The ionization potential is 566 kJ/mol for terbium (Tb), 573 kJ/mol for dysprosium (Dy), 581 kJ/mol for holmium (Ho), 589 kJ/mol for erbium (Er), 597 kJ/mol for thulium (Tm) and 603 kJ/mol for ytterbium (Yb).